DFT results

| formula | symmetry | system | method | remark | result | experiment |
|---|---|---|---|---|---|---|
| orthorhombic FeNdO3 | - | structure optimized with r2SCAN+U | r²SCAN0 | 4f levels left out | computed least direct gap 5.10 eV | optical gap = 2.06 eV (orthorhombic) |
| orthorhombic AlCuF6Fr | Imma | - | HSE06 | - | computed least direct gap 4.68 eV; computed band gap with spin-orbit coupling 4.64 eV | - |
| monoclinic C18H12CuN2O2 | P21/c | - | HSE06 | - | computed least direct gap 2.28 eV | - |
| monoclinic LiMo2O8Sb | C2/c | - | HSE06 | - | computed least direct gap 2.83 eV; computed band gap with spin-orbit coupling 2.78 eV; computed least direct gap with spin-orbit coupling 2.81 eV | - |
| orthorhombic CoFeS3 | Cmc21 | - | HSE06 | - | computed least direct gap 0.07 eV | - |
| rhombohedral Cu3STe3V | R3m | - | r2SCAN | - | computed least direct gap 1.09 eV; computed band gap with spin-orbit coupling 0.56 eV | - |
| double perovskite O6Sr2TaY | - | - | HSE06 | - | computed least direct gap 5.53 eV | band gap = 4.7 eV (powder, diffuse reflectance) |
| monoclinic Cl7K3V | Cm | - | r²SCAN+U+rVV10 | - | computed least direct gap 1.19 eV | - |
| monoclinic Cu2Te3Ti | C2/m | - | HSE06 | - | computed least direct gap 0.55 eV; computed band gap with spin-orbit coupling 0.32 eV; computed least direct gap with spin-orbit coupling 0.48 eV | - |
| orthorhombic AlInO5Sr2 | Cmc21 | - | HSE06 | - | computed least direct gap 4.43 eV; computed band gap with spin-orbit coupling 4.43 eV | - |
| monoclinic Br7RbSr3 | C2/m | - | HSE06 | - | computed least direct gap 5.13 eV; computed band gap with spin-orbit coupling 5.08 eV | - |
| monoclinic C14H18 | P21/c | - | HSE06 | - | computed least direct gap 5.56 eV; computed band gap with spin-orbit coupling 5.38 eV | - |
| orthorhombic LaO4SrTi | Aem2 | - | HSE06 | - | computed least direct gap 1.54 eV | - |
| cubic Ca3Ga2Ge3O12 | Ia-3d | - | HSE06 | - | computed least direct gap 5.12 eV; computed band gap with spin-orbit coupling 5.12 eV | - |
| orthorhombic AlBO4Sr | Cccm | - | HSE06 | - | computed least direct gap 6.29 eV; computed band gap with spin-orbit coupling 6.29 eV | - |
| tetragonal AsNdOZn | P4/nmm | - | HSE06 | 4f levels left out | computed least direct gap 1.60 eV | band gap = 1.9 eV (optical) |
| Hg(PF6)Br | P1 | - | HSE06 | - | computed least direct gap 3.50 eV; computed band gap with spin-orbit coupling 3.21 eV; computed least direct gap with spin-orbit coupling 3.44 eV | - |
| CaCuP2O7 | P-1 | - | r²SCAN+U | - | computed least direct gap 2.53 eV | - |
| tetragonal AgAl2CuTe4 | I-42m | - | HSE06 | - | computed least direct gap 1.50 eV; computed band gap with spin-orbit coupling 1.28 eV; computed least direct gap with spin-orbit coupling 1.28 eV | - |
| Cs3P2Cl9 | P-3m1 | - | HSE06 | - | computed least direct gap 2.80 eV; computed band gap with spin-orbit coupling 2.75 eV | - |
| ThCu2P2 | P-3m1 | - | HSE06 | - | computed least direct gap 0.98 eV; computed band gap with spin-orbit coupling 0.35 eV; computed least direct gap with spin-orbit coupling 0.96 eV | - |
| La6Zn2O6Te2Se3 | I-4m2 | - | HSEsol | - | computed least direct gap 2.35 eV; density 6.40 g/cm³ | - |
| orthorhombic C4H8N2O5 | Pnma | - | r²SCAN+rVV10 | - | computed least direct gap 4.33 eV | - |
| LaAgSe2 | P21/c | - | r²SCAN+rVV10 | - | computed least direct gap 1.34 eV | - |